First-principles data

compound  symmetry  system  theory  remark  theoretical band gap [eV]  measured
rock-salt MgS  Fm-3m  -  vdW-DF-cx  -  2.90  -
NaBaBiZrO6  F-43m, cubic  -  HSE06  -  3.03  -
β-tellurium(I) iodide  -  -  GW (G₀W₀@r2SCAN)  -  1.40  band gap 0.78 eV (β, single crystal, thermal gap from conductivity, electrical conductivity vs temperature)
GaCl2Br  C2/m  at 6 GPa  sX-LDA  -  4.63  -
Zn2AlNS2  Cmc21, orthorhombic  -  RS-DDH  -  3.85  -
Tl3Ca2USe6  C2/m, monoclinic  -  HSE06  -  1.66  -
Ba2HoUO6  I4/m  -  HSE06  4f levels left out  4.03  -
C6H10CdN4O8S2  P21/c, monoclinic  -  HSE06  -  5.97  -
Y4ZnSe3  I4/mmm, tetragonal  -  HSE06  -  0.00  -
Ba2Sc2O5  P21/c, monoclinic  -  HSE06  -  4.74  -
TiCr2VC2  P63/mmc, hexagonal  -  r2SCAN  doubtful  0.00  -
Hg3AsS4Br  P63mc, hexagonal  r2SCAN-optimized structure  QSGW  -  3.03  band gap 2.43 eV (optical absorption)
Mn5O8  C2/m, monoclinic  -  r2SCAN+U  -  1.53  -
orthorhombic trithallium lead pentabromide  -  -  HSE06  -  3.69  -
Zn3Rh3O8  R-3m, rhombohedral  -  HSE06  -  0.00  -
Sc4AuC2  Cmcm, orthorhombic  -  r2SCAN  -  0.00  -
NiAs-type titanium(II) selenide  -  -  HSE06  -  0.00  -
Pa2BrCl8  C2/m, monoclinic  -  HSE06  -  0.84  -
LaPa3N6  P21/m, monoclinic  -  HSE06  -  1.74  -
SrRhPdSnSb  P4/nmm, tetragonal  -  HSE06  -  0.00  -
MnO(SO4)  P-1  -  r2SCAN+U  -  0.41  -
ordered ZnSiP0.5SbAs0.5  C2, monoclinic  -  r2SCANh  -  1.17  -
Ni5Cu5Zn2  C2/m, monoclinic  -  r2SCAN  -  0.00  -
NbSe2  I41/a  -  PBEsol  -  0.00  NbSe2 (P63/mmc): band gap 0 eV (a metal, no gap)
BaInF5  C2/c  -  HSE06  -  7.26  -
YbF3  -  (010) film, about 10 Å thick, with H for the outermost F  r2SCAN  4f levels left out  3.53  -
BaCo2Sb2  Fmmm, orthorhombic  -  PBEsol+DMFT  -  0.00  -
Li2PbPaBr8  P-1, triclinic  -  HSE06  -  3.22  -
HgGa4As4S  R3m  (11-20) surface, 6.0 Å film  HSE06  -  1.25  -
Na4Ga3Ge3O12Cl  P-43n  -  HSE06  -  5.46  -
Y2Ir4ZnSn3  P-4m2  -  r2SCAN  -  0.00  -
CaHf2Zr3N6  C2/m, monoclinic  -  HSE06  -  0.00  -